Calculated properties

compound	space group	case	method	result	measured
CuAuZn4	C2/m	-	r2SCAN meta-GGA	Cu 3d partial density of states at the Fermi level per eV per Cu atom 0.065; Au 5d partial density of states at the Fermi level per eV per Au atom 0.055; Zn 3d partial density of states at the Fermi level per eV per Zn atom 0.006	-
ZnSb2O6	P42/mnm	-	r2SCAN meta-GGA	highest longitudinal-optic (LO) polar mode frequency 790 1/cm	-
fluorite NpO2	-	-	r2SCAN meta-GGA	shear modulus μ 69.5 GPa; Young's modulus E 188 GPa; Poisson's ratio 0.35; ρ 11.2 g/cc; bulk modulus B 212 GPa; universal anisotropic index 1.8	density = 11.11 g/cm³ (cubic), bulk modulus = 200 GPa (fluorite, high-pressure X-ray diffraction)
Y4Mg3Mn2	P2/m	-	r2SCAN meta-GGA	Y 4d partial density of states at the Fermi level per eV per Y atom 1.13; Mn 3d partial density of states at the Fermi level per eV per Mn atom 0.39	-
V3Ru2Ir	C2/m	-	DFT (PBEsol)	Debye temperature from elastic constants 364.5 K	-
BSe	P-3m1	-	r²SCAN+rVV10	B–B nearest-neighbor distance 1.68 Å; first-neighbor distance r(B–Se) 2.09 Å	-
MgHf2C	R3m	-	DFT (PBEsol)	elastic stiffness c13 35.86 GPa; elastic stiffness c33 178.7 GPa; elastic stiffness c44 11.70 GPa; direction-averaged Drude plasma frequency 3.715 eV; unscreened plasma energy in the basal plane 4.188 eV; intraband plasma frequency ω_p (E ∥ c) 2.515 eV	-
YCuOSe	P4/nmm	valence-band holes	HSE06 + spin-orbit coupling	maximum power factor divided by relaxation time at 300 K 11 ×10¹⁰ W/(m K² s); maximum power factor divided by relaxation time at 600 K 30 ×10¹⁰ W/(m K² s); maximum power factor divided by relaxation time at 900 K 48 ×10¹⁰ W/(m K² s)	-
NbVSb4	Cm	W substituting for Nb, 1 in 6	optB88-vdW	mean density of states in a window of roughly ±0.4 eV centred on E_F 0.390 states/eV per atom	-
orthorhombic calcium titanate (010) on a cubic silicon(100) substrate, coincidence cell 2	-	-	r²SCAN+rVV10	W_sep 1.69 J/m²; shortest nearest-neighbour distance across the interface 1.68 Å; interfacial dipole energy -2.70 eV	-
dolerophanite (Cu2O(SO4))	-	-	vdW-DF-cx	unit-cell parameter a 9.330 Å; b lattice parameter 6.313 Å; lattice parameter c 7.679 Å; lattice angle β 122.33 degrees	a = 9.37, b = 6.319, c = 7.639 Å (on the paper's own axes)
CeIrSi	P213	-	r2SCAN meta-GGA	shear modulus μ 17.9 GPa; Young's modulus E 50.9 GPa; Poisson's ratio 0.43; ρ 9.38 g/cc; bulk modulus B 113 GPa; universal anisotropic index 0.87	-